Reported measurements

formula & method & volume of the unit cell \\
\hline
SrPd2 (Fd-3m, Z = 8, diffraction) & experiment & 479.3 Å³, or 19.97 Å³ per atom \\
Co3S4 (spinel, Fd-3m, 56 atoms per cell) & experiment & 832.2 Å³, or 14.86 Å³ per atom \\
BiI3 (BiI3 type, R-3, hexagonal axes, Z = 6) & experiment & 1007 Å³, or 41.98 Å³ per atom \\
Sr3Hg2 (P4/mbm, 10 atoms per cell, crystal structure refinement) & experiment & 359.3 Å³, or 35.93 Å³ per atom \\
Th3N4 (hexagonal, R-3m, hexagonal axes, Z = 3) & experiment & 355.3 Å³, or 16.92 Å³ per atom \\
BaVPO6 (P21/c, Z = 4, diffraction) & experiment & 493.1 Å³, or 13.70 Å³ per atom \\
TiNiO3 (R-3, hexagonal axes, 30 atoms per cell, 295 K, powder X-ray diffraction) & experiment & 302.1 Å³, or 10.07 Å³ per atom \\
H12C6NClO2 (P212121, 88 atoms per cell, 298 K, diffraction) & experiment & 805.8 Å³, or 9.16 Å³ per atom \\
CrBe12 (I4/mmm, 26 atoms per cell, X-ray diffraction) & experiment & 217.2 Å³, or 8.35 Å³ per atom \\
Ba (Im-3m, 2 atoms per cell, 293 K) & experiment & 126.9 Å³, or 63.44 Å³ per atom \\
Er3Cu4Ge4 (Immm, Z = 2, diffraction) & experiment & 378.2 Å³, or 17.19 Å³ per atom \\
MnHg(SCN)4 (I-4, 28 atoms per cell, X-ray diffraction) & experiment & 544.1 Å³, or 19.43 Å³ per atom \\
LiTiS2 (P-3m1, 4 atoms per cell) & experiment & 64.04 Å³, or 16.01 Å³ per atom \\
PdSb (NiAs type, P63/mmc, 4 atoms per cell) & experiment & 80.08 Å³, or 20.02 Å³ per atom \\
DyNiSi (Pnma, Z = 4, polycrystal, 295 K, powder XRD) & experiment & 203.7 Å³, or 16.98 Å³ per atom \\
LiYbO2 (tetragonal, α-LiFeO2 type, I41/amd, Z = 4, X-ray diffraction) & experiment & 193.9 Å³, or 12.12 Å³ per atom \\
IrAl (B2, Pm-3m, Z = 1) & experiment & 26.6 Å³, or 13.30 Å³ per atom \\
Au3Gd3Sb4 (Au3Y3Sb4 type, I-43d, Z = 4) & experiment & 959.8 Å³, or 23.99 Å³ per atom \\
Cs2Au2Se3 (C2/c, Z = 4, diffraction) & experiment & 942.4 Å³, or 33.66 Å³ per atom \\
KClO4 (cubic, F-43m, 24 atoms per cell, high-temperature phase above 299.5 C) & experiment & 416.8 Å³, or 17.37 Å³ per atom \\
Th (β, bcc, Im-3m, 2 atoms per cell, phase stable above 1360 C) & experiment & 69.93 Å³, or 34.97 Å³ per atom \\
SiO2 (P3221, Z = 3, diffraction) & experiment & 117.3 Å³, or 13.03 Å³ per atom \\
MgPd2 (Pnma, 12 atoms per cell, powder X-ray diffraction) & experiment & 181.7 Å³, or 15.14 Å³ per atom \\
SrCdSe2O6 (P21/c, Z = 4, 273 K, diffraction) & experiment & 650.1 Å³, or 16.25 Å³ per atom \\
TaS2 (delta, R-3m, hexagonal axes, Z = 6) & experiment & 347.2 Å³, or 19.29 Å³ per atom \\
RbFeF4 (Pbcm, 24 atoms per cell, diffraction) & experiment & 367.3 Å³, or 15.30 Å³ per atom \\
HoInCu2 (Fm-3m, Z = 4, diffraction) & experiment & 284.4 Å³, or 17.77 Å³ per atom \\
BaOs4Sb12 (filled skutterudite, Im-3, 34 atoms per cell) & experiment & 814.8 Å³, or 23.96 Å³ per atom \\
K (bcc, Im-3m, 2 atoms per cell, equilibrium value at absolute zero) & experiment & 144.7 Å³, or 72.35 Å³ per atom \\
CdFe2O4 (cubic spinel, Fd-3m, Z = 8, ceramic, 298 K, XRD) & experiment & 652.6 Å³, or 11.65 Å³ per atom \\
LaBi2IO4 (P4/mmm, Z = 1, diffraction) & experiment & 154.6 Å³, or 19.32 Å³ per atom \\
NaMgH4SO6F (P21/m, Z = 2, diffraction) & experiment & 273.8 Å³, or 9.78 Å³ per atom \\